First-principles data

## SrIn2P2 in P63/mmc
r2SCAN with spin–orbit coupling results
remark: The undoped crystal's own electrons and holes change the coefficient by 10 μV/K or more up to 10¹⁸ per cm³ at 900 K, and the second set's often at heavier doping and lower temperature too. Those values hang on the gap, and on giving electrons and holes the same relaxation time. r2SCAN usually makes a gap too narrow. HSE06 gives these bands a gap of 1.03 eV
intrinsic thermopower at 600 K: -43 uV/K

## Cd3Zn3S2Te4 in Cm, +0.5% biaxial strain in the (001) plane
PET-OMAD-S (machine-learned potential) results
average volume per atom: 28.0 A^3/atom

## NaGdRe4O16·4H2O in P-4n2
r2SCAN results
hole effective mass in the ab plane: 19 mₑ
hole eff. mass (c direction): 28 mₑ

## orthorhombic tridymite (SiO2) in C2221, external pressure of 4.5 GPa
r2SCAN-L results
average volume per atom: 12.6 A^3/atom
expt.: SiO2 (C2221) at ambient pressure: volume = 15.08 Å³/atom (diffraction)

## Li3Pu2TiS6 in C2/m
r2SCAN shifted to the HSE06 gap results
calculated absorption threshold measured from the band-gap energy: 0.31 eV
photon energy at which the direct absorption coefficient reaches 10 μm⁻¹: 1.81 eV
linear absorption coefficient (direct transitions, 589 nm): 29 per μm
maximum theoretical PV efficiency for a 0.5-micrometer-thick absorber (direct absorption only): 22.8 %

## Cu2SiTe3 in Cc, Cu(Si)
r2SCAN+rVV10 with HSE06 band edges results
remark: further charges may be stable
(3-/2-) level relative to the valence band maximum: 0.72 eV
(3-/2-) level's depth below the conduction band minimum: 0.16 eV

## C4S6 in P21/c, external pressure of 3 GPa
HSE06+D3(BJ) results
calculated direct band gap: 1.913 eV

## MgZn2N2 in P-3m1, hole transport
HSE06 with spin–orbit coupling results
thermopower at 600 K for a doping level of 1e+18 cm⁻³: 674 uV/K
thermopower at 600 K for a doping level of 1e+19 cm⁻³: 476 uV/K
thermopower at 600 K for a doping level of 1e+20 cm⁻³: 282 uV/K
thermopower at 600 K for a doping level of 1e+21 cm⁻³: 123 uV/K